Task: estimate the PET-OMat-S (machine-learned potential) result for ZrScN<sub>2</sub> in P4/mmm (1 + 1 superlattice).
Answer: V/N 11.8 Å3/atom

In experiments on Ti3Al (P63/mmc), the volume is 16.72 Å³/atom (300 K, diffraction).
Q: What does EAM (force field) give for Ti3Al in P63/mmc?
A: The V/N is 17.2 Å3/atom.

Q: What does GLLB-SC give for AuAlTe<sub>2</sub> in Ibam?
A: The computed offset of the lowest direct bandgap above the fundamental bandgap with the GLLB-SC functional is 0.00 eV.

Task: estimate the DFT-PBEsol result for ZrNi<sub>2</sub>Si<sub>2</sub> in I4/mmm.
Answer: incompressibility 185 GPa

Task: estimate the r2SCAN+U result for BeCo4O5 in I-4m2.
Answer: largest local moment 2.43 Bohr magnetons, magnetisation μ<sub>0M</sub> 0.00 T and energy gain of the FM state over the most stable alternative spin configuration -85 meV per magnetic atom

Q: What does r2SCAN+rVV10 give for TbBiTe<sub>3</sub> in Fddd?
A: The ΔH<sub>f</sub> is -0.93 eV atom⁻¹.

Task: estimate the r2SCAN+rVV10 result for Mn<sub>7</sub>Sb<sub>8</sub> in P-3m1.
Answer: largest local moment 3.76 Bohr magnetons, magnetisation μ<sub>0M</sub> 0.86 T, magnitude of the spin polarization at the Fermi level 21 % and energy gain of the FM state over the most stable alternative spin configuration 49 meV per magnetic atom

Task: estimate the DFT-PBE result for double perovskite Ba<sub>2</sub>YbTaO<sub>6</sub>.
Answer: density ρ 7.92 g/cc, ΔE vs. competing phases -42 meV/atom, E<sub>coh</sub> per atom 6.25 eV atom⁻¹ and density of states at the Fermi level 1.06 per eV per atom

Experimentally, Ca3NBi (Pm-3m) has a volume of 23.36 Å³/atom (diffraction).
Task: estimate the DFT-PBEsol result for antiperovskite Ca3NBi in Pm-3m.
Answer: V/N 22.8 Å3/atom

Experiment gives SnSe (Pnma) a formation enthalpy of -86.4 kJ/mol.
Q: What does r2SCAN+rVV10 give for SnSe in P6<sub>3</sub>mc?
A: The ΔH<sub>f</sub> is -0.42 eV atom⁻¹.

Experimentally, LiIr (P-6m2) has a volume of 13.36 Å³/atom (diffraction).
Task: estimate the DFT-PBEsol result for LiIr in P-6m2.
Answer: V/N 13.1 Å3/atom

Task: estimate the DFT-r2SCAN result for LuZr2Be3B3 in P-6m2.
Answer: density ρ 6.32 g/cc, ΔE vs. competing phases 116 meV/atom, E<sub>coh</sub> per atom 5.60 eV atom⁻¹ and density of states at the Fermi level 0.38 per eV per atom

Q: What does r2SCAN+rVV10 give for Rb<sub>2</sub>K<sub>2</sub>AuBi in P-6m2?
A: The density ρ is 4.69 g/cc, the ΔE vs. competing phases is 57 meV/atom and the E<sub>coh</sub> per atom is 2.02 eV atom⁻¹.

When TiS2 (P-3m1) is measured, the electronic permittivity is 13.7 (in the basal plane, infrared reflectivity).
Q: What does DFT-r2SCAN give for TiS<sub>2</sub> in P-3m1?
A: The high-frequency dielectric constant is 14.87, the frequency of the lowest-lying optical mode is 111 cm-1, the ω<sub>max</sub>(Γ) with LO–TO splitting is 393 cm-1, the maximum refractive index n over all polarization directions is 4.38 and the largest principal Born effective charge of Ti is 8.02 e.

Task: estimate the DFT (LDA) result for an isolated sheet of epsilon-InSe (1 layer).
Answer: cleavage energy E<sub>cl</sub> 0.16 J m⁻²

Q: What does DFT-r2SCAN give for K<sub>2</sub>GeF<sub>6</sub> in P6<sub>3</sub>mc?
A: The static relative permittivity is 5.9.

Q: What does DFT-r2SCAN give for CsPbBrF<sub>2</sub> in P4mm?
A: The V/N is 29.8 Å3/atom.

Task: estimate the DFT-HSE06 result for SrAgSF in P4/nmm.
Answer: computed min. direct gap 2.28 eV, density ρ 5.38 g/cc and ΔE vs. competing phases 5 meV/atom

Q: What does DFT-r2SCAN give for Ni3GeSi5 in Imm2?
A: The density ρ is 5.35 g/cc, the ΔE vs. competing phases is 46 meV/atom, the E<sub>coh</sub> per atom is 4.87 eV atom⁻¹ and the density of states at the Fermi level is 0.26 per eV per atom.

Task: estimate the an independent-particle absorption spectrum (r2SCAN+D4, shifted to HSE06's gap) result for GeAsSe in Cmc21.
Answer: ε<sub>∞</sub> (IPA) 8.30, Δn(ω→0) in the IPA 0.239, n(0) (IPA) 2.88 and computed absorption onset offset E<sub>onset</sub> − E<sub>g</sub> 0.31 eV

Q: What does r2SCAN+rVV10 give for LiBaP in P-6m2?
A: The lowest zone-center optical phonon frequency is 119 cm-1, the ω<sub>max</sub>(Γ) with LO–TO splitting is 420 cm-1 and the mean wavenumber of the polar vibrational modes is 130 cm-1.

Q: What does DFT-r2SCAN give for K<sub>2</sub>CrI<sub>4</sub> in I4/mmm?
A: The largest local moment is 3.70 Bohr magnetons, the magnetisation μ<sub>0M</sub> is 0.00 T and the energy gain of the FM state over the most stable alternative spin configuration is -2 meV per magnetic atom.

Task: estimate the DFT-r2SCAN result for LiCaAuC<sub>4</sub> in C2.
Answer: ΔH<sub>f</sub> 0.16 eV atom⁻¹

As measured, LiVO2 (R-3m) has a density of 4.4 g/cm³.
Task: estimate the r2SCANh result for O3-LiVO<sub>2</sub>.
Answer: computed min. direct gap 2.20 eV and density ρ 4.22 g/cc